DFT results

We ran r2SCAN on Mn2Pt8P in P4/mmm, No. 123 and found that its local magnetic moment on Mn is 4.12 μB.

When C10H7N3O in P-1 is calculated with r2SCAN+rVV10, the formation enthalpy is -0.04 eV/atom.

When La2ZnFeO6 in R-3, No. 148 is calculated with HSE06, the theoretical single-spin-channel band gap is 3.78 eV.

When Ca2Pt6AsP in Pmmn is calculated with r2SCAN, the principal component of the electric field gradient at the calcium site is 0.52 ×10²¹ V/m², the (V_xx − V_yy)/V_zz at the Ca site is 0.07, the absolute value of the nuclear quadrupole coupling constant of calcium is 0.514 MHz, the highest ν_NQR(Ca) is 0.110 MHz, the principal component of the electric field gradient at the arsenic site is -3.81 ×10²¹ V/m² and the (V_xx − V_yy)/V_zz at the As site is 0.68.

We ran HSE06 with spin–orbit coupling on p-type carriers in Ba5ZrN4F2 in Amm2, No. 38 and found that its thermopower at 600 K for a doping level of 1e+18 cm⁻³ is 656 uV/K, its thermopower at 600 K for a doping level of 1e+19 cm⁻³ is 458 uV/K, its thermopower at 600 K for a doping level of 1e+20 cm⁻³ is 262 uV/K and its thermopower at 600 K for a doping level of 1e+21 cm⁻³ is 109 uV/K.

We ran r2SCAN+rVV10 on LaY4As5 in C2/m, No. 12 and found that its modulus of rigidity is 54.3 GPa, its E-modulus is 133 GPa, its Poisson's ratio ν is 0.22, its mass density is 5.67 g/cc, its inverse volume compressibility is 80.5 GPa and its A^U is 0.58.

When Sc2Te in I4/mmm, No. 139 is calculated with PET-OMat-S (machine-learned potential) (remark: without LO-TO splitting), the highest Γ-point phonon frequency is 275 1/cm.

We ran r2SCAN on CoCuP in P4/nmm, No. 129 and found that its local magnetic moment on Co is 0.41 μB.

When Cs3NpSb2Te6 in C2/m, No. 12 is calculated with r2SCAN+rVV10, the cohesive energy (E_coh) is 3.21 eV/atom, the mass density is 5.73 g/cc and the ΔH_f (incl. SOC) is -0.865 eV/atom.

We ran r2SCAN+rVV10 on Zr3AsTe3 in P21/m and found that its bare plasma frequency ω_pl is 2.71 eV, its Fermi velocity v_F (rms) is 3.97 ×10⁵ m/s, its product of resistivity and mean free path is 28.8 ×10⁻¹⁶ Ω m², its smallest principal plasma frequency is 1.26 eV, its largest principal value of ω_p is 3.48 eV and its ρλ along the most favorable axis is 19.4 ×10⁻¹⁶ Ω m².

When 211 MAX phase V2AlC is calculated with vdW-DF3-opt2, the effective isotropic shear modulus μ is 136 GPa, the Young's modulus (isotropic average) is 325 GPa, the isotropic Poisson ratio ν is 0.197, the single-crystal elastic constant C11 is 346 GPa, the single-crystal elastic constant C12 is 76.1 GPa and the single-crystal elastic constant C13 is 109 GPa. Measurements on it find a shear modulus of 116 GPa (polycrystal, ultrasonic speeds of sound), a Young's modulus of 277 GPa (polycrystal, sound velocity) and a Poisson's ratio of 0.2 (211 MAX phase).

We ran r2SCAN+rVV10 on Li2BeBr4 in I-42m, No. 121 and found that its m_e* is 0.39 m_e.

When SrFeAlSe4 in P4/nbm, No. 125 (at 2 GPa) is calculated with PBEsol, the volume per atom is 24.2 A^3/atom.

We ran r2SCAN on a configurationally random alloy of Ti0.95Hf0.05O2 in Pbca, No. 61 and found that its volume per atom is 10.8 A^3/atom.

When Rb10Au4Se in R-3m is calculated with r2SCAN, the Au 5d partial density of states at the Fermi level per eV per Au atom is 0.006 and the Se 4p partial density of states at the Fermi level per eV per Se atom is 0.10.

When CaTi2SnO6 in Amm2, No. 38 (at 600 K) is calculated with r2SCAN, the cubic anharmonic force as a percentage of the harmonic force at classical thermal displacements is 22, the 4ph percentage of the scattering rate of heat-carrying modes is 10 and the percent of lattice heat conduction due to interband phonon tunneling is 25.

We ran r2SCAN+rVV10 on CdC5ONH5Cl2 in C2/c (remark: elastically unstable) and found that its mass density is 2.47 g/cc.

We ran r2SCAN on the (041) surface of PdCu5Ga2 in Pbam and found that its electron work function is 4.80 eV.

When rhombohedral Al2O3 (01-12) on cubic TaC (100) is calculated with r2SCAN+rVV10 (remark: an idealized interface; this method failed its lab check), the inverse interface capacitance (electronic response only) is 1.2 m²/F and the excess equivalent oxide thickness Δt_eq at fixed ionic positions is 0.4 angstrom.

We ran r2SCAN on a configurationally random alloy of Cr0.75V0.25B in Cmcm, No. 63 and found that its volume per atom is 8.4 A^3/atom.

When AgGaSn3 in C2/m, No. 12 is calculated with r2SCAN, the per-atom electron population of the occupied Ag(4d) states is 9.7, the Ag 4d-band center vs. E_F (occupied states) is -5.41 eV, the per-atom electron population of the occupied Ga(4s) states is 1.3, the Ga 4s-band center vs. E_F (occupied states) is -5.93 eV, the per-atom electron population of the occupied Ga(4p) states is 2.0 and the Ga 4p-band center vs. E_F (occupied states) is -3.83 eV.

When NdNiP in P63/mmc is calculated with r2SCAN, the ρ_a(300 K) is 38 μΩ-cm and the ρ_c(300 K) is 110 μΩ-cm.

When Ti3S in Cmcm, No. 63 is calculated with HSE06, the lowest zone-center optical phonon frequency (negative if imaginary) is 153.6 1/cm.

We ran HSE06 on BaSrAg2O4 in I4/mmm and found that its theoretical band gap is 0.00 eV.

When Na3AlAs2 in Ibam (at 300 K) is calculated with r2SCAN, the frequency at 50% cumulative lattice thermal conductivity is 47 1/cm and the frequency at 90% cumulative lattice thermal conductivity is 231 1/cm.

We ran HSE06 on NbAs in P4/nmm, No. 129 and found that its lowest zone-center optical phonon frequency (negative if imaginary) is 115.7 1/cm.

When GdTmAg2O4 in P-3m1, No. 164 is calculated with r2SCAN (remark: 4f levels left out), the E above hull is 13 meV atom⁻¹, the mass density is 7.65 g/cc and the total magnetization excluding the 4f moments of thulium is 0.00 μB per formula unit.

We ran vdW-DF-cx on TaN2H2 in R-3m, No. 166 and found that its magnetic moment is 0.00 μB/atom.

We ran r2SCAN+rVV10 on a Ca3MgTe4(111) slab in P4/mmm, No. 123 (CaTe termination above CaTe and MgTe, from the bulk band edges) and found that its surface ionization potential (IP) is 4.69 eV.

We ran LDA on CsK2Cl3 in P-3m1, No. 164 and found that its mean clamped-ion dielectric constant is 2.451, its static refractive index n(0) averaged over directions is 1.566 and its n_e − n_o is 0.007.

When RbCaRhCl6 in P312 is calculated with r2SCAN+rVV10, the splitting of the top two valence bands is 0.01 eV.

When Si4GeC3 in P-43m is calculated with rMS-RPBEl, the volume per atom is 12.8 A^3/atom.